Calculated properties

[r2SCAN+rVV10] Ag5CuCl8 (space group I-4): computed bandgap = 0.0 eV
[r2SCAN+U] NaLi2UCl6 (space group #146): fully spin-polarised energy range at the top of the valence band = 3.12 eV, absolute difference between majority- and minority-spin CBM energies = 0.59 eV
[HSE] SnGe4Te5 (space group Immm): computed bandgap = 0.2 eV
[r²SCAN] Ba2MnTeO6 (space group #225): antiferromagnetic-to-paramagnetic transition temperature = 40 K, T_ord (mean field) = 93 K, Curie-Weiss temperature θ_CW = -235 K, magnon energy bandwidth = 18 meV, largest spin-wave velocity = 11 km/s, magnon velocity (minimum) = 3.0 km/s [measured: Néel temperature 20 K, Curie-Weiss temperature -168 K (from the magnetic susceptibility, on a powder)]
[r2SCAN+U] GaCrF4 (space group #15): gallium electric field gradient (V_zz) = -4.31 ×10²¹ V/m², η_Q(Ga) = 0.41, magnitude of the Ga quadrupole coupling constant = 17.8 MHz, highest nuclear quadrupole resonance frequency of gallium = 9.15 MHz, chromium electric field gradient (V_zz) = -3.27 ×10²¹ V/m², η_Q(Cr) = 0.06
[r2SCAN+U+rVV10] CsMn2PuBr8 (space group #148): ΔE_hull = 85 meV per atom, crystal density = 4.62 g cm⁻³, formation enthalpy with spin-orbit coupling = -1.549 eV per atom
[r2SCAN+rVV10] P4/mmm TiAlN2 (001) [rock salt (100)]/P21/c As2Se3 (010) interface, fit 2: shortest nearest-neighbour distance across the interface = 2.61 Å, interface dipole potential step ΔV = -2.89 eV
[r2SCAN+rVV10] C21H16Cl2O (space group #15): mean atoms-in-molecules (AIM) basin volume for C = 10.1 Å^3, mean atoms-in-molecules (AIM) basin volume for H = 6.2 Å^3, mean atoms-in-molecules (AIM) basin volume for O = 19.0 Å^3, mean atoms-in-molecules (AIM) basin volume for Cl = 30.3 Å^3
[HSE] beta-gallia, sulfur–sulfur defect pair (S_O–S_O) (remark: S_O–S_O(+4) may not be converged; the host may rearrange around S_O–S_O(+4); S_O(+4) may not be converged; the host may rearrange around S_O(+4)): association energy (positive = bound) for Fermi level at the host's own trapped hole's level = -4.40 eV
[r²SCAN] CeGdCu2O2Te2 (space group P4mm): ΔE_hull = 29 meV per atom, cohesive energy = 5.25 eV per atom, crystal density = 7.58 g cm⁻³, formation enthalpy with spin-orbit coupling = -1.993 eV per atom
[SevenNet-0 (machine-learned potential)] La2Al2O2Se3S (space group Pmc21): min. optical phonon freq. at Γ (imag. as negative) = 45.72 cm⁻¹
[r²SCAN] MnRhZn6 (space group #187): unscreened Drude plasma frequency ħω_p = 4.86 eV, lowest of the three principal unscreened plasma energies = 4.39 eV, lowest bulk plasmon energy = 14.01 eV, fraction of incident sunlight absorbed by an opaque specimen = 40 %, visible light transmittance of a 10 nm film = 29 %, hyperbolic spectral bandwidth Δ(ħω) = 0.00 eV
[BEEF-vdW] Bi3Sb3S4Te5 (space group P1): harmonic mean of the directional hole effective masses = 0.315 m_0
[r2SCAN on a learned potential's paths] t-lanthanum orthovanadate, migration of the lanthanum interstitial, ion charge: 3, path: the easiest that leads in all three directions: 3D migration barrier = 0.45 eV
[r²SCAN] LaYAu2Ge2 (space group P3m1): Im ε_inter at ħω = 0.5 eV = 8.5, Im ε_inter at ħω = 0.75 eV = 6.9, Im ε_inter at ħω = 1 eV = 12, Im ε_inter at ħω = 1.25 eV = 23, Im ε_inter at ħω = 1.5 eV = 39, Im ε_inter at ħω = 2 eV = 28
[PET-OMAD-S (machine-learned potential)] Cs2CoS2F (space group #164), +1.5% uniaxial strain along [0001]: energy relative to the unstrained structure = 1.363 meV per atom, σ (uniaxial, tension positive) = 1.399 GPa
[HSEsol] BaZnOS (barium zinc oxysulfide) (space group #63): E_form = -2.0 eV per atom
[HSE] AlTe (aluminium monotelluride) (space group #194): computed lowest direct bandgap = 2.41 eV
[r2SCAN+U+rVV10] NaMn5Cl12 (space group #12): ΔE_hull = 10 meV per atom, crystal density = 2.91 g cm⁻³
[r²SCAN] YPd6Au6 (space group #71): colour parameter L* = 80, a* coordinate in CIELAB color space = 0.00, b* (CIELAB color) = 6, chroma in the CIE L*a*b* colour space = 7
[r2SCAN+rVV10 shifted to the HSE06 gap] Y2CdCl8 (space group C2/m): direct absorption onset at α = 1 μm⁻¹ = 5.24 eV, computed energy difference ΔE (absorption onset minus band gap) = 0.20 eV, direct absorption onset at α = 10 μm⁻¹ = 5.93 eV, 589 nm absorption coefficient due to k-conserving transitions = 0.00 per μm, photovoltaic efficiency limit of a 0.5 μm film from direct optical transitions = 0.0 %
[DD-RSH-CAM] 3R-tungsten(IV) sulfide, sulfur monovacancy (V_S), site 3a at 0 0 0.42: E(0/−1) - E_VBM = 1.12 eV, E_CBM - E(0/−1) = 0.52 eV
[r2SCAN+rVV10] Ba2TiAs2 (space group #72): barium electric field gradient (V_zz) = -4.54 ×10²¹ V/m², η_Q(Ba) = 0.13, magnitude of the Ba quadrupole coupling constant = 25.9 MHz, highest nuclear quadrupole resonance frequency of barium = 13.0 MHz, titanium electric field gradient (V_zz) = -3.53 ×10²¹ V/m², η_Q(Ti) = 0.35
[r2SCAN+rVV10] stannite Ag2CdSnS4: avg. on-site spring constant k of Ag = 49 N/m, avg. on-site spring constant k of Cd = 90 N/m, avg. on-site spring constant k of Sn = 219 N/m, avg. on-site spring constant k of S = 129 N/m
[HSE] BeS (space group P42/mnm): computed lowest direct bandgap = 4.92 eV
[r²SCAN] Ba4Au3Al (space group #25): density of states at the Fermi level = 0.61 per eV per atom
[r2SCAN+rVV10] monoclinic thallium gallium selenide: mean atomic volume = 28 Å3/atom [measured: volume 28.00 Å³/atom (diffraction)]
[r²SCAN] Ni3(O2)4 (space group #148): mean atomic volume = 9 Å3/atom
[r²SCAN] Sc4In5Al2 (space group #10): Sc 3d electron count per atom (filled states) = 1.9, centre of gravity of the occupied Sc 3d states with respect to the Fermi energy = -1.47 eV, In 5s electron count per atom (filled states) = 1.1, centre of gravity of the occupied In 5s states with respect to the Fermi energy = -5.75 eV, In 5p electron count per atom (filled states) = 2.2, centre of gravity of the occupied In 5p states with respect to the Fermi energy = -2.78 eV
[r²SCAN] IrSbS (space group #29), at 300 K: third- to second-order force ratio F_3/F_2 in percent at classical thermal displacements = 11, percentage share of four-phonon interactions in the scattering of heat-conducting phonons = 3, percentage of lattice thermal conductivity from wave-like tunnelling = 0.00
[HSE06 + spin-orbit coupling] AuN2Te (space group P-1), holes: 900 K Seebeck coefficient when doped to 1e+18 carriers per cubic centimeter = 533 μV/K, 900 K Seebeck coefficient when doped to 1e+19 carriers per cubic centimeter = 433 μV/K, 900 K Seebeck coefficient when doped to 1e+20 carriers per cubic centimeter = 237 μV/K, 900 K Seebeck coefficient when doped to 1e+21 carriers per cubic centimeter = 64 μV/K
[MS2] Li2GeO3 (lithium metagermanate) (space group #36): E_form = -2.1 eV per atom